| Formula | Symmetry | Case | Method | Remark | Result | experiment |
|---|---|---|---|---|---|---|
| anatase hafnium dioxide | No. 141 | at 600 K | r²SCAN | - | cubic force at classical thermal amplitudes (% of harmonic) 18; percentage share of four-phonon interactions in the scattering of heat-conducting phonons 14; wave-like tunneling share of κ$_L$ in percent 6 | - |
| Sr4PtAu3 | Pmm2 | - | r²SCAN | - | unscreened Drude ħω_p 3.84 eV; smallest eigenvalue of the unscreened plasma frequency tensor 2.89 eV; energy of the lowest-lying plasmon 7.31 eV; percentage of solar radiation absorbed by an opaque slab 50 %; visible light transmittance of a 10 nm film 44 %; width of the hyperbolic region 0.00 eV | - |
| Y6SeO12 | R-3 | Ca on Y's site, in equilibrium with the phases into which the crystal would decompose | r2SCAN with HSE06 band edges | - | formation energy in the 0 charge state with the Fermi level at the valence band maximum 1.89 eV; formation energy in the -1 charge state with the Fermi level at the valence band maximum 3.12 eV | - |
| Ba2GdCu3O7 | Pmmm | - | r²SCAN | - | product of resistivity and electron mean free path along the least favourable axis 561 ×10⁻¹⁶ Ω m² | - |
| HgGeSb$_2$ | No. 122 | - | r²SCAN | - | E$_f$ 0.1 eV/atom | - |
| Y2Co2RhSn | C2/m | - | r²SCAN | doubtful: it relaxed to a cell whose proportions differ from the given one's by over 8% | E$_f$ -0.4 eV/atom | - |
| Nb$_2$RuPdSn$_2$ (001) | No. 122 | outermost layer a half layer of RuPd, subsurface Nb$_2$Sn$_2$ | r²SCAN | - | surface energy γ̄ (mean of top and bottom surfaces) 2.08 J/m2; directionally averaged mean tensile surface stress f 2.0 N/m | - |
| IrPt2S6 | C2/m | sheet, 1 layer | r2SCAN+D3(BJ) | - | cleavage energy E$_{cl}$ 0.5 J/m2 | - |
| Au$_4$Al (100) | No. 198 | outermost layer Au, subsurface Au, Au and Al | r²SCAN | - | γ$_{surf}$ 1.0 J/m2 | - |
| Rb3TiF8 | Cmcm | - | r²SCAN | - | Rb 4p orbital occupancy per atom 6.0; occupied Rb 4p band center relative to the valence band maximum -6.91 eV; Ti 3d orbital occupancy per atom 1.7; occupied Ti 3d band center relative to the valence band maximum -2.86 eV; F 2p orbital occupancy per atom 5.6; occupied F 2p band center relative to the valence band maximum -1.56 eV | - |
| SrSc$_2$ZrO$_6$ | No. 164 | - | GGA-PBEsol | - | bulk elastic modulus 150 GPa | - |
| Ba$_2$ZnHfS$_5$ | No. 36 | holes | r2SCAN+SOC | The undoped crystal's own electrons and holes change the coefficient by 10 μV/K or more up to 10¹⁸ per cm³ at 900 K, and the second set's often at heavier doping and lower temperature too. Those values hang on the gap, and on giving electrons and holes the same relaxation time. r2SCAN usually makes a gap too narrow. HSE06 gives these bands a gap of 1.90 eV | maximum PF/τ at 300 K 5.6 ×10¹⁰ W/(m K² s); maximum PF/τ at 900 K 21 ×10¹⁰ W/(m K² s) | - |
| La$_6$ZnBi$_2$ | No. 189 | - | r2SCAN+rVV10 | - | magnetic moment per atom 0.7 Bohr magnetons per atom | - |
| ZrW$_2$S$_5$Se | No. 8 | +2.25% biaxial strain in the (001) plane | r2SCAN+rVV10 | - | softest optical mode frequency at q = 0 (negative if unstable) 57.83 1/cm | - |
| orthorhombic yttrium trifluoride | - | - | r²SCAN | - | dE_g/dT at 300 K -2.22 meV/K; ΔE$_g$(ZPR) -1162 meV; band-gap renormalisation ΔE$_g$ at T = 300 K -1565 meV; E$_g$(300 K) − E$_g$(0 K) -403 meV; orientationally averaged clamped-ion permittivity 2.60 | electronic permittivity = 2.289 (along a, 295 K, polarized infrared reflectance) |
| tetragonal Sr$_3$SiO$_5$ (101)/monoclinic Y$_2$SiO$_5$ (10$\bar{1}$) interface | - | - | r2SCAN+rVV10 | - | work of interfacial separation 1.56 J/m2; minimum distance across the interface d$_{min}$ 2.15 Å; potential step due to the interface dipole -1.56 eV | - |
| TlHIBr | No. 160 | - | r2SCAN+rVV10 | - | ΔE$_{hull}$ 96 meV/atom; cohesive energy 2.31 eV/atom; theoretical density 4.29 g/cm3; formation energy E$_f$ calculated with spin–orbit coupling (SOC) -0.354 eV/atom | - |
| YZrZn | No. 63 | Hf-for-Zr substitution, 1 in 12 | GGA-PBEsol | - | substitution energy E$_{sub}$ 0.1 eV | - |
| Hf6Tl2O | Fm-3m | - | r²SCAN | - | cell volume per atom 20 Å³ per atom | - |
| ordered Ta$_{1.5}$Nb$_{0.5}$CAs | No. 156 | - | r²SCAN | - | density of states at the Fermi level with spin-orbit coupling 0.30 per eV per atom | - |
| TiV2Ir | P42/mmc | - | r²SCAN | - | D(E$_F$) 0.63 per eV per atom | - |
| Sc3MgN | Cm | - | r²SCAN | - | Fermi-level DOS projected onto Sc 3d orbitals (per eV per Sc atom) 0.91; Fermi-level DOS projected onto N 2p orbitals (per eV per N atom) 0.048 | - |
| K$_2$CaCdBiSb | No. 24 | - | HSE | - | computed smallest direct gap 0.933 eV | - |
| B2 YCd | Pm-3m | (111) surface, ending in half a plane of Cd over Y | r²SCAN | - | directionally averaged tensile surface stress 1.1 N/m | - |